1. rhombohedral CsICl6 in #148, (0001) in-plane biaxial strain of -4.5%, no out-of-plane cell relaxation: DD-RSH-CAM calculated band gap 4.2 eV
2. orthorhombic Cd4Co in #72: HSE06 calculated band gap 0.0 eV
3. orthorhombic PbV2O6 (lead metavanadate) in #21: HISS calculated band gap 4.2 eV; vs observed: PbV2O6 (Pnma): band gap 2.6 eV
4. triclinic PdSe6Br2 in #2: rev-vdW-DF2 calculated band gap 0.6 eV
5. YAgS2 in P-3m1: DD-r2SCANH calculated band gap 2.6 eV
6. Ba2MgB2O6 in R-3m: DD-r2SCANH calculated band gap 8.1 eV
7. tetragonal BiPO4 (bismuth(III) phosphate) in #141: HSE06 calculated band gap 5.9 eV; vs observed: BiPO4 (P21/c): optical gap 3.8 eV (from a Tauc plot for an indirect gap, at an unstated temperature, by diffuse reflectance, on a powder)
8. tetragonal KNaMnH6 in #119: AM05 calculated band gap 2.1 eV
9. Sc3PbC in Pm-3m: r2SCAN+rVV10 calculated band gap 0.0 eV
10. rhombohedral Cs2Ba(SeO3)2 in #166: HSE06 calculated band gap 5.6 eV
11. tetragonal BiAl2S4 in #126: HSE06 calculated band gap 3.4 eV
12. trigonal HgZn3S3Te in #156: TASK calculated band gap 0.9 eV